Calculated properties

CaSn2O5 (Cmcm, No. 63) / DD-r2SCANH+SOC / calculated minimum direct band gap 4.673 eV
C2N2S2Se (Pnma, No. 62), at 0.5 GPa / HSE06+D3(BJ) / calculated minimum direct band gap 3.533 eV / reciprocal of the direction-averaged inverse hole effective mass 1.929 m0
K2AuF (R-3m, No. 166) / r2SCAN / calculated minimum direct band gap 2.607 eV
strontium dioxide (SrO2) (C2/c, No. 15), (001)-plane biaxial strain: -2.25% / HSE06 / calculated minimum direct band gap 5.465 eV
Mg3Cd4S5Se2 (R3m, No. 160) / HSE06 / calculated minimum direct band gap 2.576 eV
Ba3Bi2 (R-3c, No. 167) / HSE06 / calculated minimum direct band gap 1.229 eV
TaVPt2Al2 (P-4m2, No. 115) / HSEsol+SOC / calculated minimum direct band gap 0.618 eV / reciprocal of the direction-averaged inverse hole effective mass 0.236 m0
γ-Si3N4 (Fd-3m), +4.5% uniaxial strain along [111] / HSE06 / calculated minimum direct band gap 4.325 eV [expt.: unstrained Si3N4 (c (cubic), Fd-3m): band gap 4.8 eV]
HgZn4SeTe4 (Cm, No. 8) / HSE06 / calculated minimum direct band gap 1.356 eV
HfSn2PtS8 (C2/m), -3% biaxial strain in the (100) plane / HSE06 / calculated minimum direct band gap 1.549 eV / strain energy 10.31 meV/atom / average in-plane stress (tensile positive) -2.596 GPa
yttrium oxyorthogermanate (Y2GeO5) (Cmc2_1, No. 36) / optB88-vdW / calculated minimum direct band gap 2.459 eV
SrCu2O2 (I4_1/amd, No. 141), -1% axial strain in the [001] direction / HSE06 / calculated minimum direct band gap 3.245 eV [expt.: unstrained SrCu2O2 (I41/amd): band gap 3.3 eV (298 K)]
chalcopyrite magnesium silicon arsenide, at 1 GPa / r2SCAN+D3(BJ)-ATM / calculated minimum direct band gap 1.448 eV [expt.: MgSiAs2 (I-42d) at ambient pressure: band gap 1.83 eV]
AlBN2 (Cm, No. 8), (001)-plane biaxial strain: -1.5% / LDA / calculated minimum direct band gap 3.431 eV
B-ditantalum pentoxide, under uniaxial strain of -4.5% in the [100] direction, other dimensions fixed / evGW@r2SCAN / calculated minimum direct band gap 5.764 eV [expt.: unstrained Ta2O5 (Amm2): band gap 4.0 eV (powder, diffuse reflectance)]
Xe (P63/mmc) / TASK / calculated minimum direct band gap 10.03 eV [expt.: Xe (fcc, Fm-3m): band gap 9.3 eV]
KCNS, (010) film, about 13 Å thick, with Te for the outermost S / optB88-vdW / calculated minimum direct band gap 3.576 eV
Mg2SnCdSe4 (C2/m, No. 12), (010)-plane biaxial strain: +0.75% / B3LYP / calculated minimum direct band gap 2.537 eV
aluminium nitride (AlN) (R3m, No. 160), at 5 GPa / MS2 / calculated minimum direct band gap 4.802 eV [expt.: AlN (F-43m): smallest direct gap 5.93 eV (film, spectroscopic ellipsometry)]
TlPbBr3 (Pm-3m, No. 221) / HSE06 / calculated minimum direct band gap 2.248 eV / relative total energy (Pnma phase taken as zero) 85.95 meV/atom
InAl2As3 (Imm2, No. 44), (001)-plane biaxial strain: -3.6% / HSE12 / calculated minimum direct band gap 2.292 eV
ordered Mg0.5Cd0.5O (R3m, No. 160), at 4 GPa / LDA / calculated minimum direct band gap 0.648 eV
Sc2GaAlN4 (P3m1, No. 156) / HSE06 / calculated minimum direct band gap 3.991 eV
C7H5NO5 (P-1) / mBEEF / calculated minimum direct band gap 2.719 eV
MgInCoCl6 (P312, No. 149) / MS-B86bl / calculated minimum direct band gap 1.161 eV
CS2 (P42/mnm) / vdW-DF2 / calculated minimum direct band gap 2.733 eV
C (Fd-3m) / GW (G0W0@PBE) / calculated minimum direct band gap 7.359 eV [expt.: smallest direct gap 7.3 eV (diamond, 298 K)]
Mg2SbN3 (Cmc2_1, No. 36), using the Mg2AsN3 cell parameters / HSE06 / calculated minimum direct band gap 3.179 eV
SrCaO2 (R-3m) / vdW-DF2 / calculated minimum direct band gap 3.707 eV
La6WO12 (R-3, No. 148) / HSE06 / calculated minimum direct band gap 4.707 eV
Zn2ZrO4 (Fd-3m, No. 227) / HSE06 / calculated minimum direct band gap 4.643 eV
GeBiTe3 (R-3, No. 148), using the SiBiTe3 cell parameters / MGGAC / calculated minimum direct band gap 1.349 eV